Computed values

ZrNi<sub>8</sub>Zn<sub>3</sub> (space group No. 156), Cd<sub>Zn</sub> center (next to 12 Ni, 1 Zn and 3 Zr), on 1 of 9 sublattice sites by N12 → density of states within about 0.4 eV of the Fermi energy 0.974 states/eV per atom
Ba2ScTaO6 (space group P4/mmm) by hybrid DFT (HSE06) → calculated band-gap energy 4.50 eV; vs measured: Ba2ScTaO6 (Fm-3m): band gap 4.66 eV (powder, diffuse reflectance)
Sn2O(SO4) (space group P-421c), Nd on Sn's site, site 8e at 0.01 0.16 0.13, in the growth that favours it most by r2SCAN with HSE06 band edges → E<sub>form</sub> at the VBM (q = +1) -0.44 eV, E<sub>form</sub> at the VBM (q = 0) 2.73 eV, E<sub>form</sub> at the VBM (q = -1) 7.09 eV, E<sub>form</sub> at the VBM (q = -2) 10.11 eV
ZrFe<sub>4</sub>Ni (space group No. 216) by DFT (r2SCAN) → slope of ln(magnetic moment) vs. ln(volume) 0.79, bulk modulus 162 GPa